HSEsol gives CdAlCl₅ (I4̄) a volume of 24.6 Å³ per atom.
r2SCAN+rVV10 gives RbCoCl₃ (Pm3̄m) a density of 3.62 g/cm³, an energy above competing phases of 9 meV/atom and a cohesive energy of 3.54 eV/atom.
HSEsol gives PdPS (P2₁/c) a calculated band gap of 1.07 eV. Experimentally, PdPS (Pbcn) has a band gap of 1.4 eV (single crystal, 300 to 450 K, thermal gap, twice the activation energy, resistivity vs temperature).
DFT (r2SCAN) predicts that W₂RhAl₅ (P4/mmm) has a lowest optical phonon at the zone centre (negative if imaginary) of 87.63 cm⁻¹.
HSE06@PBE predicts that the (112̄0) surface plane of AlN (6.3 Å thick layer) has a calculated band gap of 4.02 eV. In experiments on bulk AlN (hexagonal, P63mc), the band gap is 5.9 eV (293 K).
DFT (r2SCAN) predicts that LuZr2SbO4 (P4/mmm) has a magnetic moment of 0.00 μB per atom.
r2SCAN+rVV10 gives Cs₂TiCl₄F₂ (C2/m) a magnetic moment of 0.00 μB per atom.
DFT (r2SCAN) predicts that BaPdGe₂As (I4mm) has a formation energy of -0.66 eV per atom.
r2SCAN+U gives ordered Rb₀.₅Li₀.₅FeO₂ (Pma2) a largest atomic moment of 3.68 μB, a magnetisation of 0.00 T and a lead of parallel spins over the best other order of -305 meV per magnetic atom.
optB88-vdW predicts that a 2D sheet of InSe (R3m) (2-layer slab) has a cleavage energy of 0.32 J/m².
DFT-PBEsol gives Mg₃PbS₄ (Pm3̄m) a volume of 20.0 Å³ per atom.
DFT-PBEsol gives Zr₂RuB (P6₃/mmc) a lowest optical phonon at the zone centre (negative if imaginary) of 69.01 cm⁻¹, a resistivity from phonons at 300 K (in the basal plane) of 62.25 μΩ cm, a resistivity from phonons at 300 K (along c) of 62.90 μΩ cm, an electron-phonon coupling constant λ of 1.201 and an electrons' mean free path at 300 K of 1.809 nm.
DFT (r2SCAN) predicts that Nb₂CP (P6₃/mmc) has a spin polarisation of the current, negative for the minority spin of 0.0 %.
r2SCAN+rVV10 predicts that La₄O₄Se₃ (Amm2) has a density of 6.19 g/cm³, an energy above competing phases of -36 meV/atom and a cohesive energy of 6.47 eV/atom. In experiments on it, the density is 6.1 g/cm³ (single crystal, X-ray diffraction).
rev-vdW-DF2 predicts that NbW2 (I4/mmm) has a density of states within about 0.2 eV of the Fermi level of 0.404 states/eV per atom and a mean Fermi velocity of 8.193 10⁵ m/s.
PET-OMAD-S (machine-learned potential) predicts that AlBN₂ (P4̄m2) (remark: without LO-TO splitting) has a highest zone-center phonon of 920 cm⁻¹.
r2SCAN+rVV10 predicts that K₂PdH₈F₁₂ (P1̄) has a formation energy of -1.91 eV per atom.
r2SCAN+rVV10 gives ZrTaTe (P4/nmm) a magnetic moment of 0.00 μB per atom.
hybrid DFT (HSE06) gives ordered Cs₀.₅Rb₀.₅Au (Fm3̄m) a calculated least direct gap of 1.83 eV.
DFT (r2SCAN) gives Tc₃Ru (Pm3̄m) a volume of 14.1 Å³ per atom.
DFT (r2SCAN) predicts that FeTe (Amm2) has a volume of 21.6 Å³ per atom. Experimentally, FeTe (P63/mmc) has a volume of 17.67 Å³/atom (diffraction).
DFT (r2SCAN) predicts that FeGa₂Ge (P4₂/mnm) has a density of 7.04 g/cm³, an energy above competing phases of 117 meV/atom, a cohesive energy of 3.52 eV/atom and a states at Fermi level of 0.26 per eV per atom.
DFT (r2SCAN) gives A15 Nb₃Sb a volume of 18.4 Å³ per atom. Measurements on Nb3Sb (Pm-3n) find a volume of 18.19 Å³/atom (diffraction).
DFT-PBEsol gives AsAlNSb (R3m) a lowest optical phonon at the zone centre (negative if imaginary) of -94.69 cm⁻¹.
DFT (LDA) gives TiVS₃Se (P3m1) a magnetic moment of 0.00 μB per atom.
DFT-PBE gives MgTaRh2 (Fm-3m) a formation energy of -0.56 eV per atom.
r2SCAN+rVV10 gives Rb₂ScGaCl₆ (I4/m) a magnetic moment of 0.00 μB per atom.
GLLB-SC predicts that MgCl2 (P42/mnm) has a calculated band gap of 8.50 eV. In experiments on MgCl2 (R-3m), the band gap is 9.2 eV.
r2SCAN, for the best-conducting or the mean polarisation predicts that ScTiN₂ (R3̄m) has an energy of the lowest plasmon for the best-conducting or the mean polarisation of 2.07 eV.
DFT (r2SCAN) gives ScNbN₂ (R3̄m) a magnetic moment of 0.00 μB per atom.
DD-RSH-CAM with spin-orbit coupling gives CuZnPS₄ (I4̄) a calculated excess of the least direct gap over the band gap by DD-RSH-CAM of 0.19 eV.
DFT (r2SCAN) predicts that Ra3Tm4O9 (R-3) has a density of 9.29 g/cm³.